Lu has an electron affinity of 23 kJ/mol.

The electron affinity of Hf is 17 kJ/mol.